LaPd2Al2 (space group P4/nmm) / r2SCAN / interband contribution to ε_2 at 0.5 eV 99 / interband contribution to ε_2 at 0.75 eV 53 / interband contribution to ε_2 at 1 eV 34 / interband contribution to ε_2 at 1.25 eV 26 / interband contribution to ε_2 at 1.5 eV 17 / interband contribution to ε_2 at 2 eV 11
Ba(O2)3 (space group C2/c) / r2SCAN / electron band mass 4.80 m0
tetragonal CaSr2GeN (space group P4/mmm) / r2SCAN+rVV10 / local magnetic moment on Ge 0.07 μ_B
orthorhombic CrMgO4 (space group Cmcm) / r2SCAN / distance to the convex hull 0.0 meV/atom / cohesive energy of the solid 5.04 eV per atom / volumetric mass density 3.22 g/cm^3
rhombohedral Pt (space group R-3m), biaxial ε_∥ = +1%, (0001) plane / r2SCAN / DOS within ~0.2 eV of E_F 1.814 states/eV per atom / average electron speed at the Fermi level 3.495 10⁵ m/s / elastic strain energy 4.092 meV/atom / mean in-plane stress σ_∥ (positive = tensile) 3.420 GPa
Cr2GeC MAX phase / r2SCAN / color coordinate L* 75 / CIELAB yellow-blue coordinate b* -1 / CIE 1976 a,b chroma 2
orthorhombic AlLi3As2 (space group Ibam) / r2SCAN / As quadrupolar coupling magnitude 55.9 MHz / highest As NQR frequency 28.0 MHz
clinopyroxene MgGeO3, magnesium vacancy (V_Mg) / the study of a defect (r2SCAN, against HSE06's band edges, with one trapped carrier's self-interaction removed) / ΔE_f of the defect at midgap under optimal growth conditions for its formation 3.30 eV
monoclinic Pt2Mg3Ba (space group C2/m) / r2SCAN / Ba 5p orbital occupancy per atom 6.0 / band center ε_5p − E_F of occupied Ba states -13.79 eV / Pt 5d orbital occupancy per atom 9.5 / band center ε_5d − E_F of occupied Pt states -3.13 eV
Ba7Bi(BO3)6 (space group R-3) / r2SCAN / principal component of the electric field gradient at the bismuth site 2.31 ×10²¹ V/m² / Bi-site field-gradient asymmetry parameter 0.00 / Bi quadrupolar coupling magnitude 23.6 MHz / highest Bi NQR frequency 3.93 MHz / principal component of the electric field gradient at the boron site 3.01 ×10²¹ V/m² / B-site field-gradient asymmetry parameter 0.34
orthorhombic InZnIrCa (space group Cmc21) / r2SCAN / D(E_F) 0.55 per eV per atom
melt-quenched amorphous Ge38Se34S28 (at.%) / r2SCAN+rVV10 (remark: a learned potential made the glass; its conductivities tend to be high) / k_min(300 K) in the Cahill-Pohl model 0.34 W m⁻¹ K⁻¹ / κ_min (Cahill-Pohl, high-T limit) 0.34 W m⁻¹ K⁻¹ / longitudinal sound speed c_L 2.68 km s⁻¹ / transverse acoustic velocity 1.51 km s⁻¹
orthorhombic MnRbAsO (space group Pmc21) / r2SCAN / calculated band gap 0.38 eV
hexagonal PtPrSb (space group P63mc) / r2SCAN / electronic density of states N(E_F) with SO coupling 0.25 per eV per atom
cubic Ti4CN3 (space group Pm-3m) / r2SCAN / highest phonon energy ħω_max 86 meV
Ni9InAl2 (space group P4/mmm) / r2SCAN / D(E_F) 0.57 per eV per atom
monoclinic RuYCaSrO6 (space group Pc) / r2SCAN / Ca quadrupolar coupling magnitude 2.14 MHz / highest Ca NQR frequency 0.451 MHz / principal component of the electric field gradient at the yttrium site 1.71 ×10²¹ V/m² / Y-site field-gradient asymmetry parameter 0.46 / principal component of the electric field gradient at the ruthenium site -0.82 ×10²¹ V/m² / Ru-site field-gradient asymmetry parameter 0.95
monoclinic Ni8Co2Mn (space group C2/m) / r2SCAN+SOC / net spin magnetization 1.28 T
orthorhombic AuRh6Ti5 (space group Immm) / r2SCAN / interband contribution to ε_2 at 3 eV 28 / interband contribution to ε_2 at 5 eV 10
monoclinic SiO2 (space group C2/m) / r2SCAN (remark: has imaginary modes; without LO-TO splitting) / highest Γ-point phonon frequency 1269 1/cm [experiment: SiO2 (rutile (stishovite), P42/mnm): highest zone-centre phonon = 967 cm⁻¹ (Raman scattering)]
Y3S4 (space group C2/m) / r2SCAN+rVV10 / E_form -2.37 eV per atom
Ca2MgZn4Si3 (space group P-4m2) / r2SCAN (remark: metallic, and in good metals electrons carry most of the heat) / bulk modulus divided by modulus of rigidity 1.37 / speed of sound (longitudinal) 5.85 km s⁻¹ / transverse acoustic velocity 3.55 km s⁻¹ / average sound velocity 3.93 km s⁻¹ / Debye characteristic temperature 443 K / κ_min 1.0 W m⁻¹ K⁻¹
MgAlC (space group R-3m) / r2SCAN+rVV10 / resistivity–mean free path product along the worst axis 79.7 ×10⁻¹⁶ Ω m²
Ti2Fe2Co2InAl (space group P-4m2) / r2SCAN / resistivity–mean free path product along the worst axis 83.1 ×10⁻¹⁶ Ω m²
monoclinic PbThLi2Se4 (space group P2/m) / PBEsol / electron band mass 0.75 m0
magnesite (MgCO3) (space group R-3c), interstitial Li / r2SCAN with HSE06 band edges (remark: further charges may be stable) / FWHM at 300 K of the luminescence from hole capture by a centre of charge 0 1.11 eV
tetragonal Cu3V (space group I4/mmm) / HSE06 / DOS within ~0.4 eV of E_F 0.436 states/eV per atom / maximum zone-centre phonon frequency ω_max of the modelled cell 270.6 1/cm
tetragonal Fe2ZrB2 (space group I4/mmm) / r2SCAN / spectral reflectance R(λ) at 450 nm 52 % / spectral reflectance R(λ) at 550 nm 53 % / spectral reflectance R(λ) at 633 nm 56 % / spectral reflectance R(λ) at 650 nm 57 %
tetragonal Co2LaGeSi (space group I4mm) / r2SCAN / elastic stiffness C11 215 GPa / elastic stiffness C12 51.3 GPa / elastic stiffness C13 77.0 GPa / elastic stiffness C33 137 GPa / elastic stiffness C44 87.3 GPa / elastic stiffness C66 75.6 GPa
monoclinic In3TlS5 (space group C2/m), electron transport / HSE06+SOC / max. power factor/τ (Seebeck magnitude ≥ 100 μV/K, T = 300 K) 8.3 ×10¹⁰ W/(m K² s)
tetragonal GaAu2La2 (space group P4/mbm) / r2SCAN / Ga 4s orbital occupancy per atom 1.4 / band center ε_4s − E_F of occupied Ga states -5.69 eV / Ga 4p orbital occupancy per atom 2.2 / band center ε_4p − E_F of occupied Ga states -1.65 eV
cubic AgNi3N (space group Pm-3m), biaxial ε_∥ = -3%, (001) plane / TM / V/N 10.4 A^3/atom